First-principles data

Q: What does r2SCAN+rVV10, harmonic give for NaNbO2 [P63/mmc] (element: Nb)?
A: The upper-to-lower edge frequency ratio of the lowest phonon band gap (r2SCAN, 1 if no gap) is 1.18, the ZPVE (r²SCAN) is 68.8 meV atom⁻¹, the DFT (r2SCAN) vibrational entropy at T = 298 K is 63.6 J/(mol K), the harmonic heat capacity at 298 K by r2SCAN is 76.0 J/(mol K), the Nb phonon band center from r2SCAN is 284 cm-1 and the single-axis r.m.s. atomic displacement √⟨u²⟩ of Nb at T = 298 K (r2SCAN meta-GGA) is 0.045 Å.

Q: What does PET-OMAD, harmonic (on a structure that the potential relaxed and DFT didn't) give for Ca2AuAs [Fm-3m]?
A: The ω_upper/ω_lower of the lowest phonon gap (MLIP, 1 if none) is 1.37, the zero-point energy from a machine-learned potential is 22.3 meV atom⁻¹, the MLIP vibrational entropy S_vib at 298 K is 171.6 J/(mol K) and the harmonic heat capacity at 298 K by a learned potential is 96.4 J/(mol K).

Task: estimate the GGA-PBEsol result for CsCl-type ScPt.
Answer: mean coefficient of linear thermal expansion at T = 300 K 14.55 ×10⁻⁶ K⁻¹, average Grüneisen parameter at 300 K 2.836, Cp (300 K) 50.36 J/(mol K) and S_298.15 87.10 J/(mol K)

Task: estimate the PBEsol with the coupling to phonons result for Heusler Ni2ZrAl.
Answer: electronic specific heat coefficient γ 14.32 mJ/(mol K²)
Experimentally, it has a Sommerfeld coefficient of 13.668 mJ/(mol K²) (Heusler).

Task: estimate the a learned potential, harmonic, on a structure that the potential relaxed and DFT didn't result for Hf4ZrH5 [I-4m2] (element: H).
Answer: ω_upper/ω_lower of the lowest phonon gap (MLIP, 1 if none) 5.51, zero-point energy from a machine-learned potential 130.3 meV atom⁻¹, MLIP vibrational entropy S_vib at 298 K 211 J/(mol K), average vibrational frequency of H from a machine-learning potential 1285 cm-1 and single-axis rms vibrational amplitude of hydrogen at 298 K with a machine learning interatomic potential 0.130 Å

Q: What does PET-OMAD-S (machine-learned potential) give for CsCl-type nickel beryllide (NiBe)?
A: The mean coefficient of linear thermal expansion at T = 300 K is 10.66 ×10⁻⁶ K⁻¹, the average Grüneisen parameter at 300 K is 1.515, the Cp (300 K) is 39.66 J/(mol K) and the S_298.15 is 36.26 J/(mol K).

Task: estimate the PET-MAD, anharmonic (SCPH), at 300 K, on a structure that the potential relaxed and DFT didn't result for KB2F7 [P21/c] (temperature: 300).
Answer: vibrational entropy at 300 K from SCPH with a machine-learning potential 233 J/(mol K)

Task: estimate the PET-MAD, by thermodynamic integration result for ScTiRh5P2 [P4/mmm].
Answer: T_m (universal MLIP) 1215 K, melting enthalpy ΔH_m from a foundation-model potential 155.7 kJ/mol and volume change on melting (universal potential) 3.6 %

Task: estimate the PET-OMAD-S (machine-learned potential) result for cubic barium fluoride (BaF2) [Fm-3m].
Answer: mean coefficient of linear thermal expansion at T = 300 K 20.59 ×10⁻⁶ K⁻¹, average Grüneisen parameter at 300 K 1.899, Cp (300 K) 72.54 J/(mol K) and S_298.15 98.94 J/(mol K)
When it is measured, the Grüneisen parameter is 1.57 (high-temperature value, thermal expansion), the heat capacity is 71.21 J/(mol K) (fluorite, 298 K) and the standard entropy is 23.03 cal/(mol K) (298 K).

Task: estimate the GGA-PBEsol result for BaGaSiH [P3m1].
Answer: min. optical phonon freq. at Γ (imag. as negative) 116.8 cm-1, mean coefficient of linear thermal expansion at T = 300 K 12.34 ×10⁻⁶ K⁻¹, CTE perpendicular to c at 300 K 8.934 ×10⁻⁶ K⁻¹, linear thermal expansion coefficient parallel to the c axis at 300 K 19.14 ×10⁻⁶ K⁻¹, average Grüneisen parameter at 300 K 1.182 and Cp (300 K) 76.40 J/(mol K)

Task: estimate the a learned potential, harmonic, on a structure that the potential relaxed and DFT didn't result for Nd2ZnGa [Fm-3m].
Answer: ω_upper/ω_lower of the lowest phonon gap (MLIP, 1 if none) 1, zero-point energy from a machine-learned potential 19.1 meV atom⁻¹ and MLIP vibrational entropy S_vib at 298 K 178.8 J/(mol K)

Q: What does PBEsol, quasi-harmonic to first order, at constant pressure, with the electrons' part, if any give for PmTiSbO6 [P312]?
A: The C_p at 300 K (PBEsol) is 171.9 J/(mol K).

Q: What does a learned potential, quasi-harmonic to first order, at constant pressure, on a structure that the potential relaxed and DFT didn't give for Ni4BeB4 [C2/c]?
A: The C_p at 300 K (MLIP) is 169.2 J/(mol K).

Q: What does PBEsol, quasi-harmonic to first order, at constant pressure give for CaSeO2 [P1]?
A: The C_p at 300 K (PBEsol) is 82.8 J/(mol K).

Task: estimate the self-consistent phonons (a learned potential corrected by PBEsol, on DFT's structure as the potential relaxed it when warm) result for Cs2SeF6 [Fm-3m] (temperature: 300).
Answer: SCPH phonon entropy at 300 K using a machine-learned potential corrected to PBEsol 342.9 J/(mol K) and temperature above which SCPH gives no imaginary phonon modes (PBEsol-corrected potential) 0.0 K

Q: What does PET-OMat, anharmonic (SCPH), at 300 K (on a structure that the potential relaxed and DFT didn't) give for LuAcCl6 [P-6] (temperature: 300)?
A: The V(300 K) from SCPH with an ML potential is 26.96 Å³/atom and the vibrational entropy at 300 K from SCPH with a machine-learning potential is 298.4 J/(mol K).

Task: estimate the PET-OMAD-S (machine-learned potential) result for LiI (lithium iodide) [Fm-3m].
Answer: mean coefficient of linear thermal expansion at T = 300 K 36.95 ×10⁻⁶ K⁻¹, average Grüneisen parameter at 300 K 1.563, Cp (300 K) 50.28 J/(mol K) and S_298.15 83.60 J/(mol K)
In the lab, LiI (Fm-3m) shows a linear thermal expansion coefficient of 59 10⁻⁶/K, a Grüneisen parameter of 2.22 (298.15 K, thermodynamic), a heat capacity of 51 J/(mol K) (298 K) and a standard entropy of 86.8 J/(mol K) (298.15 K, evaluated compilation).

Task: estimate the PET-OMAD-S (machine-learned potential) result for RbAuTe [P63/mmc].
Answer: min. optical phonon freq. at Γ (imag. as negative) 28.88 cm-1, mean coefficient of linear thermal expansion at T = 300 K 20.39 ×10⁻⁶ K⁻¹, CTE perpendicular to c at 300 K 9.978 ×10⁻⁶ K⁻¹, linear thermal expansion coefficient parallel to the c axis at 300 K 41.21 ×10⁻⁶ K⁻¹, average Grüneisen parameter at 300 K 1.208 and Cp (300 K) 75.36 J/(mol K)

Q: What does GGA-PBEsol give for antifluorite potassium selenide (K2Se)?
A: The min. optical phonon freq. at Γ (imag. as negative) is 120.8 cm-1, the mean coefficient of linear thermal expansion at T = 300 K is 27.72 ×10⁻⁶ K⁻¹, the average Grüneisen parameter at 300 K is 1.324, the Cp (300 K) is 75.63 J/(mol K) and the S_298.15 is 133.14 J/(mol K).

Q: What does PET-OMAD-S (machine-learned potential) give for smithsonite (ZnCO3) [R-3c]?
A: The mean coefficient of linear thermal expansion at T = 300 K is 9.637 ×10⁻⁶ K⁻¹, the average Grüneisen parameter at 300 K is 1.261, the Cp (300 K) is 79.95 J/(mol K) and the S_298.15 is 81.55 J/(mol K).
Measurements on ZnCO3 (R-3c) find a linear thermal expansion coefficient of 9.07 10⁻⁶/K (calcite type, in the basal plane, 298 K), a heat capacity of 80.5 J/(mol K) (298.15 K) and a standard entropy of 82.4 J/(mol K) (smithsonite, 298 K).

Q: What does GGA-PBEsol give for cubic KTO (KTaO3) (under an applied pressure of 2 GPa)?
A: The mean coefficient of linear thermal expansion at T = 300 K is 5.340 ×10⁻⁶ K⁻¹, the average Grüneisen parameter at 300 K is 1.287, the Cp (300 K) is 101.05 J/(mol K) and the S_298.15 is 108.20 J/(mol K).
Experimentally, KTaO3 (Pm-3m) at ambient pressure has a heat capacity of 100 J/(mol K) (powder, 303.15 K, differential scanning calorimetry). Experimentally, KTaO3 (cubic perovskite, Pm-3m) at ambient pressure has a linear thermal expansion coefficient of 6.7 10⁻⁶/K (single crystal) and a Grüneisen parameter of 1.4 (298 K).

Task: estimate the PBEsol, harmonic, at constant volume result for LaCoGe3 [I4mm] (element: La).
Answer: constant-volume heat capacity at 298 K (PBEsol, harmonic approximation) 117.5 J/(mol K)

Q: What does PET-MAD, harmonic, on a structure that the potential relaxed and DFT didn't give for K2Cu2ThS4 [C2/m] (element: K)?
A: The ω_upper/ω_lower of the lowest phonon gap (MLIP, 1 if none) is 1.26, the zero-point energy from a machine-learned potential is 29.0 meV atom⁻¹, the MLIP vibrational entropy S_vib at 298 K is 326.7 J/(mol K), the average vibrational frequency of K from a machine-learning potential is 110 cm-1, the average spring constant of potassium atoms from a machine-learned force field (MLFF) is 29 N/m and the single-axis rms vibrational amplitude of potassium at 0 K with a machine learning interatomic potential is 0.0647 Å.

Q: What does PET-OMAD, quasi-harmonic to first order, at constant pressure (on a structure that the potential relaxed and DFT didn't) give for ZrAuGa [F-43m]?
A: The C_p at 300 K (MLIP) is 72.3 J/(mol K).

Q: What does a learned potential, quasi-harmonic to first order, at constant pressure, on a structure that the potential relaxed and DFT didn't give for Zr3IrTe3 [P63/m]?
A: The C_p at 300 K (MLIP) is 169.4 J/(mol K).

Task: estimate the PBEsol, harmonic result for Li2O2 (lithium peroxide) [P-6m2].
Answer: PBEsol first phonon gap edge ratio (upper/lower, 1 if gapless) 1.2, zero-point vibrational energy calculated with PBEsol 72.4 meV atom⁻¹, vibrational entropy at 298 K (PBEsol) 64.0 J/(mol K) and constant-volume heat capacity at 298 K (PBEsol, harmonic approximation) 74.0 J/(mol K)
When Li2O2 (P63/mmc) is measured, the heat capacity is 70.6 J/(mol K) (298 K). When Li2O2 (hexagonal, P63/mmc) is measured, the standard entropy is 13.5 cal/(mol K).

Task: estimate the GGA-PBEsol result for cubic titanium carbide (TiC).
Answer: mean coefficient of linear thermal expansion at T = 300 K 5.443 ×10⁻⁶ K⁻¹, average Grüneisen parameter at 300 K 1.542, Cp (300 K) 34.14 J/(mol K) and S_298.15 24.06 J/(mol K)
In experiments on it, the linear thermal expansion coefficient is 7.7 10⁻⁶/K (NaCl type, 298 to 1273 K), the heat capacity is 8.08 cal/(mol K) (298.15 K, low-temperature calorimetry) and the standard entropy is 24.2 J/(mol K) (298 K).

Task: estimate the r2SCAN+rVV10, harmonic result for BaAlGe [P63/mmc].
Answer: upper-to-lower edge frequency ratio of the lowest phonon band gap (r2SCAN, 1 if no gap) 1.57, ZPVE (r²SCAN) 28.1 meV atom⁻¹ and DFT (r2SCAN) vibrational entropy at T = 298 K 115.5 J/(mol K)

Task: estimate the a learned potential, harmonic, on a structure that the potential relaxed and DFT didn't result for RbTe4 [P21/c].
Answer: zero-point energy from a machine-learned potential 15.4 meV atom⁻¹ and MLIP vibrational entropy S_vib at 298 K 258.0 J/(mol K)

Q: What does r2SCAN, quasi-harmonic to first order, at constant pressure, with the electrons' part, if any give for Ru4Pt4Sb [Cmmm]?
A: The C_p(300 K) from r2SCAN is 222.3 J/(mol K).

Q: What does a learned potential, quasi-harmonic to first order, at constant pressure, on a structure that the potential relaxed and DFT didn't give for Ba2La2Sb3 [I213]?
A: The C_p at 300 K (MLIP) is 174.3 J/(mol K).

Q: What does PET-OMAD-S (machine-learned potential) give for A7 antimony (Sb) (under an applied pressure of 2 GPa)?
A: The min. optical phonon freq. at Γ (imag. as negative) is 82.19 cm-1, the mean coefficient of linear thermal expansion at T = 300 K is 7.220 ×10⁻⁶ K⁻¹, the average Grüneisen parameter at 300 K is 0.807, the Cp (300 K) is 24.49 J/(mol K) and the S_298.15 is 43.73 J/(mol K).
As measured, Sb (R-3m) at ambient pressure has a linear thermal expansion coefficient of 10.9 10⁻⁶/K (288 to 374 K), a Grüneisen parameter of 1 (single crystal, 283 K, from measured thermal expansion) and a standard entropy of 10.9 cal/(mol K) (298 K). As measured, Sb (gray, R-3m) at ambient pressure has a heat capacity of 25.23 J/(mol K) (298 K).